{"compound": "intermetallic TiRhCoAl", "space_group": "#99", "method": "PET-OMat-S (machine-learned potential)", "frequency of the lowest Γ-point optical mode (negative values denote imaginary frequencies) [1/cm]": 148.8}
{"compound": "orthorhombic PtSi", "space_group": "#62", "experiment": "volume 14.79 Å³/atom (diffraction)", "method": "AM05", "atomic volume [Å3/atom]": 15}
{"compound": "MgZnO2 (magnesium zinc oxide)", "space_group": "#123", "experiment": "Mg0.5Zn0.5O (alloy): band gap 4.5 eV (film)", "method": "GW (G0W0 from PBE)", "computed band gap [eV]": 3.2}
{"compound": "intermetallic BaHg", "space_group": "#166", "method": "DFT (PBEsol)", "atomic volume [Å3/atom]": 34}